## AuBa (Pnma)
PBEsol + SOC results
superconducting transition temperature for μ* = 0.10: 0.00 K
superconducting transition temperature for μ* = 0.16: 0.00 K

## TaTi5O12 (C2/m)
r²SCAN+U shifted to the HSE06 gap results
photon energy at which the direct absorption coefficient reaches 10 μm⁻¹: 1.60 eV
theoretical maximum power conversion efficiency of a 0.5 μm thick solar cell from direct absorption: 16.9 %

## Zn3Pd3IrLi(110) surface (Cmme)
r²SCAN results
surface energy per unit area: 1.74 J/m2

## RhGa3 (P42/mnm)
SCAN results
heat of formation: -0.46 eV atom⁻¹
measured: formation enthalpy -179.6 kJ/mol, or -0.4654 eV/atom (powder, high-temperature direct synthesis calorimetry)

## X1-Y2SiO5, interstitial silicon (Si_i)
r²SCAN with HSE06 band edges results
remark: further charges may be stable
charge-state transition level (4-/3-) referenced to the VBM: 6.02 eV

## Zr2RuPdSb2 (I-42d), electrons
HSE06 + SOC results
Seebeck coefficient at 600 K and a carrier concentration of 1e+18 cm⁻³: -606 μV/K
Seebeck coefficient at 600 K and a carrier concentration of 1e+19 cm⁻³: -409 μV/K
Seebeck coefficient at 600 K and a carrier concentration of 1e+20 cm⁻³: -219 μV/K
Seebeck coefficient at 600 K and a carrier concentration of 1e+21 cm⁻³: -76 μV/K

## Mo6AuSe6 (C2/m)
r²SCAN+rVV10 results
density of states at the Fermi energy including spin-orbit interaction: 0.39 per eV per atom

## ordered GdNi4Si0.5Ge0.5 (Immm)
PBEsol results
enthalpy of mixing ΔH_mix from the Cmmm end members GdNi4Si and GdNi4Ge: -0.037 meV/atom
ν (Hill average): 0.306
polycrystalline longitudinal sound velocity: 5.375 km/s
transverse elastic wave velocity in the polycrystal: 2.841 km/s
θD^el: 397.7 K

## BiIn2Zn2 (P4/mbm)
r²SCAN results
occupation n_3d per Zn atom: 10
band center ε_3d − EF of occupied Zn states: -7.66 eV
occupation n_5s per In atom: 1.6
band center ε_5s − EF of occupied In states: -4.60 eV
occupation n_5p per In atom: 2.0
band center ε_5p − EF of occupied In states: -3.49 eV

## FeMnLiF6 (P321)
r²SCAN+U results
occupation n_3d per Mn atom: 5.1
barycentre of the filled part of the Mn 3d band referenced to the valence band edge Ev: -1.68 eV
occupation n_3d per Fe atom: 5.5
barycentre of the filled part of the Fe 3d band referenced to the valence band edge Ev: -6.80 eV
occupation n_2p per F atom: 5.7
barycentre of the filled part of the F 2p band referenced to the valence band edge Ev: -4.26 eV

## BeBaSiO4 (Cm)
r²SCAN results
K0: 96 GPa

## Ag2KPS4 (I-42m)
r²SCAN results
average self-force constant of K: 31 N/m
average self-force constant of Ag: 37 N/m
average self-force constant of P: 344 N/m
average self-force constant of S: 140 N/m

## amorphous Ta–Hf–Al–O (23.7 at.% Ta, 4.2 at.% Hf, 1.8 at.% Al and 70.3 at.% O)
r²SCAN+rVV10 results
remark: a learned potential made the glass; this method failed its lab check; its conductivities tend to be low
thermal conductivity (Allen-Feldman, 600 K): 0.784 W/m-K

## Mo2VO6 (P4_2/mnm)
Meep, on r²SCAN+U results
wire-grid PER at 365 nm: 5.9 dB
TM transmittance of the wire-grid polarizer at 365 nm: 84 %

## RhBiO3 (R3c), at 600 K
r²SCAN results
median phonon mean free path for heat conduction: 38 nm
median vg (heat carriers): 2.4 km/s
median τph (heat carriers): 14 ps

## ordered Hf0.5Zr0.5O2 (P-4m2)
LDA results
cell volume per atom: 10.7 Å^3/atom

## SnCa3F2 (Cmcm), at 1.5 GPa
SevenNet-l3i5 (machine-learned potential) results
cell volume per atom: 22.1 Å^3/atom

## Zn2Pd5As (Pbam)
r²SCAN results
imaginary part of the interband dielectric function at 3 eV: 11
imaginary part of the interband dielectric function at 5 eV: 6.6

## Ca4MgIn5 (P4/mmm)
r²SCAN results
spectral width of the indefinite-permittivity range: 0.00 eV
mean interband ε″ (800–2500 nm): 30

## CrCo5O12 (P-1)
HSE06 results
calculated electronic band gap: 2.16 eV

## FeV3Nb2 (R-3m), +1.6% biaxial strain in the (0001) plane, other dimensions held
r²SCAN results
remark: doubtful
energy relative to the unstrained structure: 9.746 meV/atom

## CsZnNpS3 (Cmcm)
r²SCAN+rVV10 shifted to the HSE06 gap results
calculated absorption onset energy minus bandgap: 0.05 eV
photon energy at which the direct absorption coefficient reaches 10 μm⁻¹: 2.35 eV
direct-transition absorption coefficient α(589 nm): 6.0 per μm
theoretical maximum power conversion efficiency of a 0.5 μm thick solar cell from direct absorption: 26.9 %

## RuSb (Pnma)
r²SCAN, from the Fermi surface results
average plasma frequency: 3.76 eV

## WBi2O6 (C2/m), -4.5% uniaxial strain along [010]
optB88-vdW results
calculated electronic band gap: 2.07 eV